Calculated properties

YMg3In2 (C2/m, no. 12)
functional: r²SCAN
46 component of the elastic stiffness tensor in Voigt notation: 0.5 GPa

InAl2Sb3 (Cc)
functional: r2SCAN+rVV10
46 component of the elastic stiffness tensor in Voigt notation: -8.2 GPa

FeIr5 (Cmmm)
functional: r²SCAN
44 component of the elastic stiffness tensor in Voigt notation: 231 GPa
55 component of the elastic stiffness tensor in Voigt notation: 230 GPa
66 component of the elastic stiffness tensor in Voigt notation: 232 GPa

AgMnPO4 (P-1, no. 2)
functional: r2SCAN+U
45 component of the elastic stiffness tensor in Voigt notation: -4.0 GPa
46 component of the elastic stiffness tensor in Voigt notation: -2.8 GPa
56 component of the elastic stiffness tensor in Voigt notation: 1.7 GPa

Cu(O2)F3 (P2/m, no. 10)
functional: r2SCAN+rVV10
44 component of the elastic stiffness tensor in Voigt notation: 10.8 GPa
55 component of the elastic stiffness tensor in Voigt notation: 7.8 GPa
66 component of the elastic stiffness tensor in Voigt notation: 24.6 GPa
15 component of the elastic stiffness tensor in Voigt notation: -1.0 GPa
25 component of the elastic stiffness tensor in Voigt notation: -1.3 GPa
35 component of the elastic stiffness tensor in Voigt notation: 0.5 GPa

MgPdTe (F-43m, no. 216)
functional: r²SCAN
11 component of the elastic stiffness tensor in Voigt notation: 106 GPa
12 component of the elastic stiffness tensor in Voigt notation: 71.7 GPa
44 component of the elastic stiffness tensor in Voigt notation: 30.6 GPa

Ag2CdGeTe2Se2 (C2)
functional: r2SCAN+rVV10
11 component of the elastic stiffness tensor in Voigt notation: 52.4 GPa
12 component of the elastic stiffness tensor in Voigt notation: 35.3 GPa
13 component of the elastic stiffness tensor in Voigt notation: 32.4 GPa
22 component of the elastic stiffness tensor in Voigt notation: 54.9 GPa
23 component of the elastic stiffness tensor in Voigt notation: 41.8 GPa
33 component of the elastic stiffness tensor in Voigt notation: 67.1 GPa

Sb2Se2S (R3m)
functional: r2SCAN+rVV10 and r2SCAN
11 component of the elastic stiffness tensor in Voigt notation: 92.0 GPa
12 component of the elastic stiffness tensor in Voigt notation: 30.2 GPa
13 component of the elastic stiffness tensor in Voigt notation: 19.2 GPa
33 component of the elastic stiffness tensor in Voigt notation: 37.5 GPa
44 component of the elastic stiffness tensor in Voigt notation: 19.0 GPa
14 component of the elastic stiffness tensor in Voigt notation: -9.1 GPa

Ag2CuMnO4 (P2/m, no. 10)
functional: r2SCAN+U
11 component of the elastic stiffness tensor in Voigt notation: 166 GPa
12 component of the elastic stiffness tensor in Voigt notation: 68.8 GPa
13 component of the elastic stiffness tensor in Voigt notation: 106 GPa
22 component of the elastic stiffness tensor in Voigt notation: 272 GPa
23 component of the elastic stiffness tensor in Voigt notation: 96.7 GPa
33 component of the elastic stiffness tensor in Voigt notation: 389 GPa

CaMgPdGe2 (I-4m2, no. 119)
functional: r²SCAN
11 component of the elastic stiffness tensor in Voigt notation: 125 GPa
12 component of the elastic stiffness tensor in Voigt notation: 41.8 GPa
13 component of the elastic stiffness tensor in Voigt notation: 52.9 GPa
33 component of the elastic stiffness tensor in Voigt notation: 162 GPa
44 component of the elastic stiffness tensor in Voigt notation: 50.4 GPa
66 component of the elastic stiffness tensor in Voigt notation: 36.5 GPa

La8PdGa2 (C2/m)
functional: r²SCAN
44 component of the elastic stiffness tensor in Voigt notation: 24.6 GPa
55 component of the elastic stiffness tensor in Voigt notation: 9.9 GPa
66 component of the elastic stiffness tensor in Voigt notation: 20.7 GPa
15 component of the elastic stiffness tensor in Voigt notation: 1.4 GPa
25 component of the elastic stiffness tensor in Voigt notation: -2.7 GPa
35 component of the elastic stiffness tensor in Voigt notation: -4.7 GPa

Sr2YMoO6 (C2/m, no. 12)
functional: r2SCAN+U
11 component of the elastic stiffness tensor in Voigt notation: 247 GPa
12 component of the elastic stiffness tensor in Voigt notation: 79.1 GPa
13 component of the elastic stiffness tensor in Voigt notation: 115 GPa
22 component of the elastic stiffness tensor in Voigt notation: 240 GPa
23 component of the elastic stiffness tensor in Voigt notation: 102 GPa
33 component of the elastic stiffness tensor in Voigt notation: 245 GPa

Pb2HgF6 (Immm)
functional: r²SCAN
11 component of the elastic stiffness tensor in Voigt notation: 92.4 GPa
12 component of the elastic stiffness tensor in Voigt notation: 61.5 GPa
13 component of the elastic stiffness tensor in Voigt notation: 61.6 GPa
22 component of the elastic stiffness tensor in Voigt notation: 126 GPa
23 component of the elastic stiffness tensor in Voigt notation: 66.7 GPa
33 component of the elastic stiffness tensor in Voigt notation: 117 GPa

LiMo3O4(PO4)3 (P-1)
functional: r2SCAN+U
45 component of the elastic stiffness tensor in Voigt notation: 7.4 GPa
46 component of the elastic stiffness tensor in Voigt notation: 3.8 GPa
56 component of the elastic stiffness tensor in Voigt notation: 4.3 GPa

SrPt2O4 (P-1, no. 2)
functional: r²SCAN
24 component of the elastic stiffness tensor in Voigt notation: 8.5 GPa
25 component of the elastic stiffness tensor in Voigt notation: 0.7 GPa
26 component of the elastic stiffness tensor in Voigt notation: 3.5 GPa
34 component of the elastic stiffness tensor in Voigt notation: 30.2 GPa
35 component of the elastic stiffness tensor in Voigt notation: -7.6 GPa
36 component of the elastic stiffness tensor in Voigt notation: 6.0 GPa

BiAu3O6 (C2/m, no. 12)
functional: r²SCAN
46 component of the elastic stiffness tensor in Voigt notation: 29.4 GPa

Sc6Ni7Al16 (Fm-3m, no. 225)
functional: r²SCAN
11 component of the elastic stiffness tensor in Voigt notation: 211 GPa
12 component of the elastic stiffness tensor in Voigt notation: 79.7 GPa
44 component of the elastic stiffness tensor in Voigt notation: 94.8 GPa

LaGaAl2 (Amm2, no. 38)
functional: r²SCAN
11 component of the elastic stiffness tensor in Voigt notation: 157 GPa
12 component of the elastic stiffness tensor in Voigt notation: 35.6 GPa
13 component of the elastic stiffness tensor in Voigt notation: 37.7 GPa
22 component of the elastic stiffness tensor in Voigt notation: 106 GPa
23 component of the elastic stiffness tensor in Voigt notation: 48.0 GPa
33 component of the elastic stiffness tensor in Voigt notation: 101 GPa

Ba2NdSbO6 (Fm-3m, no. 225)
functional: r²SCAN
11 component of the elastic stiffness tensor in Voigt notation: 278 GPa
12 component of the elastic stiffness tensor in Voigt notation: 66.7 GPa
44 component of the elastic stiffness tensor in Voigt notation: 52.5 GPa

Ga2SnO4 (Ama2, no. 40)
functional: r²SCAN
11 component of the elastic stiffness tensor in Voigt notation: 110 GPa
12 component of the elastic stiffness tensor in Voigt notation: 37.0 GPa
13 component of the elastic stiffness tensor in Voigt notation: 36.1 GPa
22 component of the elastic stiffness tensor in Voigt notation: 89.8 GPa
23 component of the elastic stiffness tensor in Voigt notation: 30.8 GPa
33 component of the elastic stiffness tensor in Voigt notation: 146 GPa

Mg8Ag (I4/mmm, no. 139)
functional: r²SCAN
11 component of the elastic stiffness tensor in Voigt notation: 60.2 GPa
12 component of the elastic stiffness tensor in Voigt notation: 27.7 GPa
13 component of the elastic stiffness tensor in Voigt notation: 44.1 GPa
33 component of the elastic stiffness tensor in Voigt notation: 39.3 GPa
44 component of the elastic stiffness tensor in Voigt notation: 36.3 GPa
66 component of the elastic stiffness tensor in Voigt notation: 29.7 GPa

ordered Y3SnTe0.5Se1.5 (C2/m, no. 12)
functional: r2SCAN+rVV10
46 component of the elastic stiffness tensor in Voigt notation: -11.3 GPa

Ca2InMoO6 (C2/m, no. 12)
functional: r2SCAN+U
46 component of the elastic stiffness tensor in Voigt notation: -6.8 GPa

EuO (Fm-3m)
functional: r²SCAN
11 component of the elastic stiffness tensor in Voigt notation: 217 GPa
12 component of the elastic stiffness tensor in Voigt notation: 48.9 GPa
44 component of the elastic stiffness tensor in Voigt notation: 55.5 GPa
lab value: C11 = 192 GPa (78 K), C12 = 42 GPa (ultrasonic velocity), C44 = 54.2 GPa (78 K)

Ba2Sr2Ca3 (R-3m, no. 166)
functional: r²SCAN
11 component of the elastic stiffness tensor in Voigt notation: 26.4 GPa
12 component of the elastic stiffness tensor in Voigt notation: 6.4 GPa
13 component of the elastic stiffness tensor in Voigt notation: 3.0 GPa
33 component of the elastic stiffness tensor in Voigt notation: 31.7 GPa
44 component of the elastic stiffness tensor in Voigt notation: 5.0 GPa
14 component of the elastic stiffness tensor in Voigt notation: 4.5 GPa

ZnBeS2 (Pmn21)
functional: r²SCAN
44 component of the elastic stiffness tensor in Voigt notation: 65.7 GPa
55 component of the elastic stiffness tensor in Voigt notation: 63.1 GPa
66 component of the elastic stiffness tensor in Voigt notation: 32.6 GPa

C14H9IN2 (P-1, no. 2)
functional: r2SCAN+rVV10
24 component of the elastic stiffness tensor in Voigt notation: 1.6 GPa
25 component of the elastic stiffness tensor in Voigt notation: -3.3 GPa
26 component of the elastic stiffness tensor in Voigt notation: -2.3 GPa
34 component of the elastic stiffness tensor in Voigt notation: 2.3 GPa
35 component of the elastic stiffness tensor in Voigt notation: -4.3 GPa
36 component of the elastic stiffness tensor in Voigt notation: -1.2 GPa

Ba3Fe2ScO9 (P-3m1, no. 164)
functional: r2SCAN+U
11 component of the elastic stiffness tensor in Voigt notation: 252 GPa
12 component of the elastic stiffness tensor in Voigt notation: 80.2 GPa
13 component of the elastic stiffness tensor in Voigt notation: 70.5 GPa
33 component of the elastic stiffness tensor in Voigt notation: 273 GPa
44 component of the elastic stiffness tensor in Voigt notation: 78.2 GPa
14 component of the elastic stiffness tensor in Voigt notation: 17.6 GPa

Mg2ScPN4 (Pmn2_1, no. 31)
functional: r²SCAN
11 component of the elastic stiffness tensor in Voigt notation: 267 GPa
12 component of the elastic stiffness tensor in Voigt notation: 132 GPa
13 component of the elastic stiffness tensor in Voigt notation: 123 GPa
22 component of the elastic stiffness tensor in Voigt notation: 244 GPa
23 component of the elastic stiffness tensor in Voigt notation: 92.5 GPa
33 component of the elastic stiffness tensor in Voigt notation: 208 GPa

Y12Co6Sn (Im-3)
functional: r²SCAN
11 component of the elastic stiffness tensor in Voigt notation: 104 GPa
12 component of the elastic stiffness tensor in Voigt notation: 31.3 GPa
44 component of the elastic stiffness tensor in Voigt notation: 34.3 GPa

PbYCuS3 (Pnma, no. 62)
functional: r²SCAN
44 component of the elastic stiffness tensor in Voigt notation: 34.9 GPa
55 component of the elastic stiffness tensor in Voigt notation: 21.0 GPa
66 component of the elastic stiffness tensor in Voigt notation: 32.0 GPa

C12H11NO3 (P-1, no. 2)
functional: r2SCAN+rVV10
44 component of the elastic stiffness tensor in Voigt notation: 10.6 GPa
55 component of the elastic stiffness tensor in Voigt notation: 4.8 GPa
66 component of the elastic stiffness tensor in Voigt notation: 5.1 GPa
14 component of the elastic stiffness tensor in Voigt notation: -1.7 GPa
15 component of the elastic stiffness tensor in Voigt notation: 0.9 GPa
16 component of the elastic stiffness tensor in Voigt notation: -0.9 GPa